Values from experiment

## LiMn2O4 (Fd-3m, 56 atoms per cell, diffraction)
Experimental results
conventional cell volume: 560.6 Å³, or 10.01 Å³ per atom

## LaCoO3 (perovskite, R-3c, hexagonal axes, Z = 6)
Experimental results
conventional cell volume: 336.2 Å³, or 11.21 Å³ per atom

## Fe4N (γ', Pm-3m, 5 atoms per cell, X-ray diffraction)
Experimental results
conventional cell volume: 54.4 Å³, or 10.88 Å³ per atom

## C16H16CdO10S (C2, 88 atoms per cell, 295 K, diffraction)
Experimental results
conventional cell volume: 886.8 Å³, or 10.08 Å³ per atom

## RbUCrH3O8 (P21/c, 56 atoms per cell, 296 K, diffraction)
Experimental results
conventional cell volume: 801.5 Å³, or 14.31 Å³ per atom

## NaUO3 (Pnma, 20 atoms per cell, powder, diffraction)
Experimental results
conventional cell volume: 282.3 Å³, or 14.11 Å³ per atom

## UVO5 (Pbcm, 28 atoms per cell, diffraction)
Experimental results
conventional cell volume: 364.2 Å³, or 13.01 Å³ per atom

## CdS (zincblende, F-43m, 8 atoms per cell, 300 K)
Experimental results
conventional cell volume: 199.2 Å³, or 24.90 Å³ per atom

## PrSi2 (I41/amd, 12 atoms per cell, diffraction)
Experimental results
conventional cell volume: 235.2 Å³, or 19.60 Å³ per atom

## NdAl3(BO3)4 (huntite type, R32, hexagonal axes, 60 atoms per cell, single crystal)
Experimental results
conventional cell volume: 552.1 Å³, or 9.20 Å³ per atom

## BH3O3 (P32, 42 atoms per cell, 297 K, diffraction)
Experimental results
conventional cell volume: 411 Å³, or 9.79 Å³ per atom

## YPO4 (xenotime, I41/amd, Z = 4, natural mineral)
Experimental results
conventional cell volume: 286.7 Å³, or 11.95 Å³ per atom

## (NH4)2SiF6 (Fm-3m, Z = 4, 298 K, powder X-ray diffractometer)
Experimental results
conventional cell volume: 591.6 Å³, or 8.70 Å³ per atom

## UMn2 (Fd-3m, Z = 8, diffraction)
Experimental results
conventional cell volume: 366.6 Å³, or 15.28 Å³ per atom

## PaN (NaCl type, Fm-3m, Z = 4)
Experimental results
conventional cell volume: 128.6 Å³, or 16.07 Å³ per atom

## PbSe (NaCl type, Fm-3m, Z = 4)
Experimental results
conventional cell volume: 232.6 Å³, or 29.08 Å³ per atom

## UAu2 (P-3m1, Z = 1, diffraction)
Experimental results
conventional cell volume: 60.9 Å³, or 20.30 Å³ per atom

## KAlH4 (Pnma, Z = 4, powder, 295 K)
Experimental results
conventional cell volume: 377.9 Å³, or 15.75 Å³ per atom

## BaAl9Fe2 (P6/mmm, 12 atoms per cell, 300 K, neutron powder diffraction)
Experimental results
conventional cell volume: 219.1 Å³, or 18.26 Å³ per atom

## MoH14C4S4N2 (P-1, 50 atoms per cell, 293 K, diffraction)
Experimental results
conventional cell volume: 597.6 Å³, or 11.95 Å³ per atom

## FeBO3 (calcite structure, R-3c, hexagonal axes, 30 atoms per cell)
Experimental results
conventional cell volume: 268.7 Å³, or 8.96 Å³ per atom

## Pr2Fe17N3 (R-3m, hexagonal axes, 66 atoms per cell)
Experimental results
conventional cell volume: 841.9 Å³, or 12.76 Å³ per atom

## HoAu (Pm-3m, Z = 1, diffraction)
Experimental results
conventional cell volume: 44.4 Å³, or 22.20 Å³ per atom

## ScVSe2O8 (P21/c, Z = 4, 298 K, diffraction)
Experimental results
conventional cell volume: 695.4 Å³, or 14.49 Å³ per atom

## H6C2SN3O2 (C2/c, 112 atoms per cell, 293 K, diffraction)
Experimental results
conventional cell volume: 1150 Å³, or 10.26 Å³ per atom

## GdFePO (P4/nmm, Z = 2, powder)
Experimental results
conventional cell volume: 121.1 Å³, or 15.14 Å³ per atom

## C10H7Br5O (P-1, 46 atoms per cell, 293 K, diffraction)
Experimental results
conventional cell volume: 672 Å³, or 14.61 Å³ per atom

## Be4TeO7 (F-43m, Z = 4, diffraction)
Experimental results
conventional cell volume: 435 Å³, or 9.06 Å³ per atom

## HoN (NaCl type, Fm-3m, 8 atoms per cell)
Experimental results
conventional cell volume: 116 Å³, or 14.50 Å³ per atom

## Co2ZnO4 (spinel structure, Fd-3m, Z = 8)
Experimental results
conventional cell volume: 533.4 Å³, or 9.53 Å³ per atom

## Co2TiGa (Heusler, Fm-3m, Z = 4)
Experimental results
conventional cell volume: 200.2 Å³, or 12.51 Å³ per atom

## Ga2I3 (P21/c, Z = 4, diffraction)
Experimental results
conventional cell volume: 748.1 Å³, or 37.40 Å³ per atom